Within DFT-r2SCAN, ordered Ba0.5Sr0.5ZnIn (P-3m1) is found to have an energy above hull (E_hull) of 34 meV per atom, a cohesive energy of 2.36 eV/atom, an electronic density of states at the Fermi level N(EF) of 0.37 per eV per atom, a band-structure Sommerfeld coefficient γ_band of 2.61 mJ/(mol K²) and a density of 5.58 g/cm³.
Within DFT-r2SCAN, Sr2Ca7Mg2 (C2/m) is found to have an energy above hull (E_hull) of 91 meV per atom, a cohesive energy of 1.91 eV/atom, an electronic density of states at the Fermi level N(EF) of 1.10 per eV per atom, a band-structure Sommerfeld coefficient γ_band of 28.5 mJ/(mol K²) and a density of 1.83 g/cm³.
L12 NbRu3 (Pm-3m) (-2.4% uniaxial strain along [110]) was studied in PBEsol+DMFT, where its Sommerfeld coefficient γ equals 12.264 mJ/(mol K²).
As measured, CuSbSe2 (Pnma) has a formation enthalpy of -98.49 kJ/mol (powder, 298 K, EMF). Within r²SCAN+rVV10, copper antimony diselenide (CuSbSe2) (R3m) is found to have an energy above hull (E_hull) of 131 meV per atom, a cohesive energy of 3.20 eV/atom, an electronic density of states at the Fermi level N(EF) of 0.26 per eV per atom, a band-structure Sommerfeld coefficient γ_band of 2.48 mJ/(mol K²), a density of 6.11 g/cm³ and a ΔEf with SOC of -0.111 eV/atom.